HgBe3Te4 (I-42m) | r²SCAN (remark: without LO-TO splitting) | highest zone-center phonon frequency 486 cm⁻¹
TiSiSe (P4/nmm) | LDA (remark: without LO-TO splitting) | highest zone-center phonon frequency 409 cm⁻¹
ScGaN2 (P3m1) | PBEsol (remark: without LO-TO splitting) | highest zone-center phonon frequency 617 cm⁻¹
CsCl-type RhY | optB88-vdW (remark: without LO-TO splitting) | highest zone-center phonon frequency 139 cm⁻¹
TlHClF (Ima2) | r²SCAN (remark: without LO-TO splitting) | highest zone-center phonon frequency 2864 cm⁻¹
RhCuAl2 (P4/mmm) | PET-OMAD-S (machine-learned potential) (remark: without LO-TO splitting) | highest zone-center phonon frequency 364 cm⁻¹
LiAlSi (F-43m), under an applied pressure of 10 GPa | PBEsol (remark: without LO-TO splitting) | highest zone-center phonon frequency 440 cm⁻¹
chalcopyrite Ga2PAs (I-42d) | PET-OMAD-S (machine-learned potential) (remark: without LO-TO splitting) | highest zone-center phonon frequency 359 cm⁻¹
TiSiC2 (P-4m2), with the lattice vectors of GeSiC2 | PET-OMAD-S (machine-learned potential) (remark: without LO-TO splitting) | highest zone-center phonon frequency 786 cm⁻¹
AgAuSn2 (P-3m1) | r²SCAN (remark: without LO-TO splitting) | highest zone-center phonon frequency 162 cm⁻¹
InScN2 (R3m) | PBE (remark: without LO-TO splitting) | highest zone-center phonon frequency 571 cm⁻¹
hexagonal Na3P, (0001) plane strained biaxially by -2% | PBEsol (remark: without LO-TO splitting) | highest zone-center phonon frequency 256 cm⁻¹
B2 TiRu (Pm-3m), +3% biaxial strain in the (110) plane | PBE (remark: without LO-TO splitting) | highest zone-center phonon frequency 211 cm⁻¹
tetragonal CaC2 | PBEsol (remark: without LO-TO splitting) | highest zone-center phonon frequency 1862 cm⁻¹ [measured: highest zone-centre phonon 1864 cm⁻¹ (powder, Raman at room temperature)]
TiMo3 (Cmmm) | PET-OMAD-S (machine-learned potential) (remark: without LO-TO splitting) | highest zone-center phonon frequency 258 cm⁻¹
Y2Be3Si9O24 (P6/m) | r²SCAN (remark: without LO-TO splitting) | highest zone-center phonon frequency 1235 cm⁻¹
CsZnF3 (P63/mmc) | r²SCAN (remark: without LO-TO splitting) | highest zone-center phonon frequency 437 cm⁻¹
half-Heusler TaCoSn | PBEsol (remark: without LO-TO splitting) | highest zone-center phonon frequency 263 cm⁻¹
NaNi2S3 (P-3m1) | r²SCAN (remark: without LO-TO splitting) | highest zone-center phonon frequency 386 cm⁻¹
AgAuS (Cmcm) | PET-OMAD-S (machine-learned potential) (remark: without LO-TO splitting) | highest zone-center phonon frequency 324 cm⁻¹
rock-salt TaC (Fm-3m), (001) plane strained biaxially by +1% | r²SCAN (remark: without LO-TO splitting) | highest zone-center phonon frequency 550 cm⁻¹
wurtzite InP (P63mc) | AM05 (remark: without LO-TO splitting) | highest zone-center phonon frequency 325 cm⁻¹ [measured: InP (zinc blende (B3), F-43m): highest zone-centre phonon 306.9 cm⁻¹ (confocal micro-Raman)]
WTiN (R3m) | PBEsol (remark: without LO-TO splitting) | highest zone-center phonon frequency 615 cm⁻¹
CdZnS2 (P-4m2), (001) plane strained biaxially by -2.4% | PBEsol (remark: without LO-TO splitting) | highest zone-center phonon frequency 318 cm⁻¹